DFT results

compound; symmetry; case; method; remark; result; experimental value
SrZrN2; R-3m; temperature: 300, bands: hse06, carriers: electrons, doping: 19; phonons at Γ and the response to a field (r²SCAN); -; "relative permittivity εr (static, AMSET input) 178.0; effective polar optical phonon energy 65 meV"; -
MgTiO(BO3); Pmc2_1; -; r²SCAN+U; -; "average Bader volume of Mg 4.7 Å^3; average Bader volume of Ti 8.3 Å^3; average Bader volume of B 1.5 Å^3; average Bader volume of O 13.7 Å^3"; -
TaMo5; Cmmm; -; DFT (r2SCAN); -; distance from Mo to its farthest first-shell neighbor 2.762 Å; -
Cu2SiTe2Se; Cmc21; -; hybrid DFT (HSE06); -; "theoretical min. direct gap 1.33 eV; calculated density 5.53 g/cm³; formation energy ΔEcp relative to the most competing phases 37 meV/atom"; -
TlCr(SO4)2; C2/m; -; r²SCAN+U; -; "energy above the hull (EAH) 0.0 meV/atom; calculated density 4.38 g/cm³; energy of formation including the spin-orbit interaction -1.710 eV/atom"; -
Tl2PbBr4; Pbam; -; r²SCAN+rVV10; -; "c-axis hole mass mh,c 0.61 mₑ; hole effective mass along the a axis 0.76 mₑ; hole mass along the b-axis 1.5 mₑ"; -
C13H10N2O6; P-1; -; r²SCAN+rVV10; -; E_form -0.2 eV/atom; -
IrPtAl2; Cmme; -; DFT (LDA); -; cell volume per atom 14 Å^3/atom; -
VNi9Ga2; P4/mmm; -; DFT (r2SCAN); -; "saturation magnetic polarisation Js 0.074 T; DOS spin polarization at EF -72 %"; -
In2Al2NSb3; Pmm2; -; DFT (r2SCAN); -; cell volume per atom 26 Å^3/atom; -
Fm-3m potassium fluoride (100)/Pnnm calcium chloride (010) stack; -; -; r²SCAN+rVV10 with HSE06 band edges; -; "valence-band offset (KF minus CaCl2) -0.0737 eV; conduction-band offset (KF minus CaCl2) 1.28 eV"; -
Co6InSb; P4/mmm; -; DFT-PBEsol; -; wavenumber of the lowest-lying optical phonon at the Brillouin zone centre (negative if imaginary) 95.78 cm-1; -
P6_3mc molybdenum mononitride (10-10)/Pm-3m Cu3Au(100) junction; -; -; r²SCAN+rVV10; -; "work of separation 2.86 J m⁻²; shortest distance across the interface 1.88 Å; contact potential difference -0.359 eV"; -
ordered Ga0.5Al1.5O3; R-3; Mg_Al, Wyckoff 6c, x = 0, y = 0, z = 0.43, in the chemical potential limit that most favors the defect; r²SCAN with HSE06 band edges; further charges may be stable; "E_form at the VBM (q = 0) 2.02 eV; E_form at the VBM (q = -1) 3.54 eV"; -
CCl3F3Si; C2/m; -; r²SCAN+D3(BJ); -; cell volume per atom 21 Å^3/atom; volume 21.24 Å³/atom (diffraction)
NaAuCl6; C2/m; -; r²SCAN+rVV10; -; "Bader partial charge averaged over Na sites 0.88 e; Bader partial charge averaged over Au sites 0.84 e; Bader partial charge averaged over Cl sites -0.29 e"; -
SnGe3Si3; Cm; Mn_Si (site 5 of 6), sublattice concentration 1/18; r²SCAN+rVV10; doubtful: the moment doesn't fit the electron count, so bands are partly filled on this k-mesh; "total spin magnetic moment of the cell 3.444 Bohr magnetons; highest spin moment of any atom 3.831 Bohr magnetons"; -
CdInGa4; I-4m2; -; HISS; -; cell volume per atom 21 Å^3/atom; -
Y0.125Gd0.875AlO3; Pnma; disordered solid solution; DFT (r2SCAN); -; mean abs. μ_spin in Gd spheres 6.86 Bohr magnetons; -
Lu4C3; I-43d; -; HISS; -; effective mass of electrons 0.25 mₑ; -
Ca2RhCu2; Immm; -; DFT (r2SCAN); -; E_form -0.2 eV/atom; -
NbCo5; F-43m; -; PBEsol+DMFT; -; "largest screened d-shell local moment in the paramagnetic phase 1.255 Bohr magnetons; maximum short-time (τ = 0) d-shell moment 1.748 Bohr magnetons"; -
Ba2AuSb3; Fmmm; -; r²SCAN+rVV10; -; "Ba 5d PDOS at EF (states/eV/Ba atom) 0.17; Au 5d PDOS at EF (states/eV/Au atom) 0.047; Sb 5s PDOS at EF (states/eV/Sb atom) 0.055; Sb 5p PDOS at EF (states/eV/Sb atom) 0.38"; -
HfFeGe; I4/mmm; -; DFT (r2SCAN); -; "Bader partial charge averaged over Hf sites 1.44 e; Bader partial charge averaged over Fe sites 0.04 e; Bader partial charge averaged over Ge sites -1.48 e"; -